Simulation summary

According to HSE06 hybrid DFT, In₂NaKBr₆ in R3 has a calculated smallest direct gap of 2.48 eV and a calculated SOC-corrected band gap of 2.21 eV.

According to r2SCAN meta-GGA, the Ge 3d XPS peak of CrB-type SrGe (reference: germanium, in space group 227) has a binding energy with respect to EF of 28.82 eV, a core-level shift of -0.54 eV, an initial-state contribution to the binding energy shift of -0.29 eV and a relaxation contribution to the binding energy shift of -0.24 eV.

According to r2SCAN meta-GGA, NiHg4 in Im-3m has a mass density of 12.75 g/cm³, an atomisation energy per atom of 1.31 eV atom⁻¹ and an electronic density of states at the Fermi level N(EF) of 0.25 per eV per atom.

According to r2SCAN meta-GGA, CdAgPu in P-6m2 has an atomic volume of 22.4 Å^3/atom.

According to r2SCAN+rVV10, YLa₄Te₅ in I4/mmm has an Y-site Vzz of -4.19 ×10²¹ V/m² and a ηQ(Y) of 0.00.

At the r2SCAN+rVV10 level, Ba7I2Cl12 in P-6 shows a convex hull distance ΔE_hull of 2 meV per atom, an atomisation energy per atom of 4.54 eV atom⁻¹, a mass density of 4.20 g/cm³ and a ΔEf with SOC of -2.908 eV atom⁻¹.

According to r2SCAN meta-GGA, a BaSi₄O₉(10-11) slab in P-6c2 (remark: perhaps lowered by a distortion) has a surface energy γ of 1.56 J m⁻².

According to r2SCAN+rVV10, SrRuO₃ (100) on top of ZrOS (110) (remark: this method failed a lab check: work of separation) has a work of separation of 2.02 J m⁻².

At the r2SCAN meta-GGA level, RhCrV₄ in P6₃/mmc (remark: the magnetic order is undecided) shows a maximum local moment m_max of 0.36 μB, a μ_0M_s of 0.07 T and an absolute value of the spin polarization at EF of 26 %.

At the r2SCAN meta-GGA level, TbMoB4 in Pbam (at 600 K) shows a median mean free path Λ of thermal energy carriers of 87 nm, a thermal-conductivity-weighted median phonon group velocity of 4.3 km/s and a median lifetime of heat-carrying phonons of 19 ps.

According to r2SCAN+rVV10, the (110) surface of Cs4Te2Se3S in P1 has a surface energy γ of 0.34 J m⁻².

According to r2SCAN meta-GGA, Na2PdC2 in P-3m1 has an average energy of the polar longitudinal-optic modes of 23 meV.

At the PET-OMat-S (machine-learned potential) level, Rh₄CoBaP₂ in Immm (remark: without LO-TO splitting) shows a highest-frequency Γ mode without LO–TO splitting of 405 1/cm.

According to vdW-DF3-opt2, Zr8In4Al3Ga in I4/mmm has a DOS within ~0.4 eV of EF of 0.642 states/eV per atom.

At the HSE06 + spin-orbit coupling level, electrons as charge carriers in Zn₃Ba₄F₁₄ in P-62m shows a S at carrier concentration 1e+18 cm⁻³ and T = 600 K of -510 μV K⁻¹, a S at carrier concentration 1e+19 cm⁻³ and T = 600 K of -314 μV K⁻¹ and a S at carrier concentration 1e+20 cm⁻³ and T = 600 K of -136 μV K⁻¹.

At the r2SCAN+rVV10 level, α-PbO2-type CaCl₂ shows a convex hull distance ΔE_hull of 8 meV per atom, an atomisation energy per atom of 4.41 eV atom⁻¹ and a mass density of 2.26 g/cm³. When CaCl2 (Pnnm) is measured, the cohesive energy is 1217.4 kJ/mol (298 K, enthalpy of atomisation at 298.15 K) and the density is 2.15 g/cm³ (given as specific gravity).

According to r2SCAN meta-GGA, Ir-193 Moessbauer spectrometry of Ir₆TaSc in P4/mmm has a site-averaged isomer shift δIS (rel. to Ir metal) of 0.60 mm/s.

According to r2SCAN meta-GGA, AlMgY₃ in Cmcm has an Y 4d orbital occupancy per atom of 2.2, a centre of gravity of the occupied Y 4d states with respect to the Fermi energy of -1.26 eV, an Al 3p orbital occupancy per atom of 2.7 and a centre of gravity of the occupied Al 3p states with respect to the Fermi energy of -1.70 eV.

According to r2SCAN meta-GGA, Zn₂Sr₃O₅ in Cmcm has a mass density of 5.11 g/cm³ and an atomisation energy per atom of 4.62 eV atom⁻¹.

According to r2SCAN meta-GGA, the (310) surface of Fe3Si in Pm-3n has a surface energy γ of 2.30 J m⁻².

At the HSE06 hybrid DFT level, chlorine replacing sulfur in CuErS₂ in Pnma (4c site (0.3, 0.25, 0.26)) (remark: further charges may be stable; 4f levels left out) shows a (+1/-1) level relative to the valence band maximum of 2.58 eV and a (+1/-1) level's depth below the conduction band minimum of 0.07 eV.

At the r2SCAN+rVV10 level, MnBi₂Se₄ in C2/m shows a magnitude of the Mn spin magnetic moment with spin-orbit coupling of 4.37 μB.

According to r2SCAN + spin-orbit coupling, electrons as charge carriers in orthorhombic perovskite CaKF₃ has a S at carrier concentration 1e+18 cm⁻³ and T = 600 K of -510 μV K⁻¹, a S at carrier concentration 1e+19 cm⁻³ and T = 600 K of -314 μV K⁻¹ and a S at carrier concentration 1e+20 cm⁻³ and T = 600 K of -136 μV K⁻¹.

At the Boltzmann equation in r2SCAN level, B2O3 in Ia-3 (temperature: 100) shows a r2SCAN BTE mode-averaged phonon linewidth normalized by frequency at 100 K of 8.50 %.

At the r2SCAN+rVV10 level, amorphous 60HfO₂-28.9ZrO₂-8.3Al₂O₃-2.8La₂O₃ (mol%) (remark: a learned potential made the glass; this method failed its lab check; its conductivities tend to be low) shows a κAF(100 K) of 0.408 W/m-K, a κAF(150 K) of 0.574 W/m-K, a κAF(200 K) of 0.700 W/m-K, a κAF(250 K) of 0.791 W/m-K, a κAF(400 K) of 0.940 W/m-K and a κAF(500 K) of 0.987 W/m-K.

According to HSE06 hybrid DFT, CdMoTeO6 in P-421m has an electronic contribution to the dielectric constant of 4.26, a refractive index n of 2.07, a birefringence δ of 0.204, a below-gap reflectance of 0.121 and an electronic polarizability αe of 15.5 Å³ per formula unit. Measurements on CdMoTeO6 (P-421m) find a size of the birefringence of 0.2868 (at 514 nm, optically negative, ordinary less extraordinary index).

At the HSE06 hybrid DFT level, SrLa2Fe2O7 in I4mm shows a magnitude of the largest Fe magnetic moment within atomic spheres of 3.93 μB and a magnitude of the largest O magnetic moment within atomic spheres of 0.10 μB.

At the r2SCAN meta-GGA level, Ga₂Pt₄Co in Ibam shows a formation energy of -0.40 eV atom⁻¹.

According to HSE06 hybrid DFT, φ-AgIn2 in I4/mcm has a softest optical mode frequency at q = 0 (negative if unstable) of 52.27 1/cm.

According to r2SCAN+rVV10, Mo₂WSe₄S₂ in P3m1 has an atomic volume of 20.4 Å^3/atom.

At the HSE06 hybrid DFT level, RuKCl₄ in P-1 shows a calculated smallest direct gap of 1.88 eV.

According to HSE06 hybrid DFT, Ni₂GeS₄ in Fd-3m ((001) biaxial strain, ε = +1.5%) (remark: doubtful: the cells may differ in a second way, such as a distortion that only some of them made, so their differences needn't come from the stated change) has a DOS within ~0.4 eV of EF of 0.435 states/eV per atom, an E_strained − E_unstrained of -12.80 meV per atom and a ⟨σ∥⟩ (tension positive) of -4.820 GPa.